Simulation summary

With r²SCAN with HSE06 band edges, we obtain for the Nb_Ti defect in orthorhombic O5TiY2 an unpaired electron count at charge +1 of 0.00, an unpaired electron count at charge 0 of 1 and an unpaired electron count at charge -1 of 0.00.
In experiments on Ag3VO4 (C2/c), the volume is 14.55 Å³/atom (153 K, diffraction). With r²SCAN+rVV10, we obtain for beta-silver orthovanadate a V/N of 14.9 A^3/atom.